DFT results

Formula	Space group	System	Theory	V/N [A^3/atom]	measured
MoNb3W4	Cm	-	PET-MAD-S 1.6 (machine-learned potential)	16.7	-
ordered Si0.5Ge0.375Sn0.125	Cm	-	DFT (r2SCAN)	23.5	-
NbBiO5	P2_1/c	-	DFT (r2SCAN)	12.7	-
Al3IrSc3Si2	P-62m	-	DFT (r2SCAN)	17.1	-
Yb2O2Te	P-3m1	at 3 GPa	N12-SX	17.4	-
W4Nb	I4/mmm	-	DFT (r2SCAN)	16.3	-
ordered In0.5Al0.5Pb	P4/mmm	-	DFT (PBEsol)	26.2	-
Mn3B2	Cmmm	-	DFT (r2SCAN)	9.7	-
ThSb	Fm-3m	-	r²SCAN+rVV10	32.0	volume = 31.52 Å³/atom (diffraction)
Al7Pd4La3	C2/m	-	DFT (r2SCAN)	19.8	-
SiAs4Te7	P-3m1	-	rev-vdW-DF2	27.4	-
Mn3Fe3P4O16	P2_1	-	r²SCAN+U	11.9	-
V2IrS6	P-1	-	r²SCAN+rVV10	18.4	-
Al2GaCsI8	R-3	-	r²SCAN+rVV10	41.6	-
Ag2CsSb	R-3m	-	r²SCAN+rVV10	32.7	-
RhBa5Br5	C2/m	-	r²SCAN+rVV10	40.2	-
CuNiHfMg	F-43m	-	DFT (r2SCAN)	15.2	-
B2 AlIr	-	-	DFT-LDA	13.1	-
BiGa2Pd9	P4/mmm	-	DFT (r2SCAN)	15.5	-
FeB-type ZrGe	-	-	HSE03	18.7	-
Zr6C5	C2/m	-	DFT (r2SCAN)	14.3	-
GaCoNi2	I4/mmm	-	DFT (r2SCAN)	11.2	-
ZnSn3SeTe3	Amm2	-	PET-MAD-S 1.6 (machine-learned potential)	31.2	-
Ga4PBi3	R3m	-	PET-MAD-S 1.6 (machine-learned potential)	29.0	-
Zr5Co2Ni	I4/mcm	-	DFT (r2SCAN)	18.0	-
ordered AlP0.5As0.5	P-4m2	-1.2% uniaxial strain along [001]	DFT (r2SCAN)	21.5	-
PbGe2I6	R-3m	-	r²SCAN+rVV10	37.6	-
RePd2Co	I4/mmm	-	DFT (PBEsol)	13.2	-
Sr4P2Se	Fd-3m	-	r²SCAN+rVV10	36.8	-
MgHg4SeTe4	Imm2	at 2 GPa	GAM	34.9	-
YSc5WO12	P1	-2% biaxial strain in the (001) plane	PET-OMAD-S (machine-learned potential)	11.3	-
hexagonal Cr2N	-	-1.6% uniaxial strain along [0001]	DFT (PBEsol)	9.3	unstrained Cr2N (P-31m): volume = 9.97 Å³/atom (diffraction)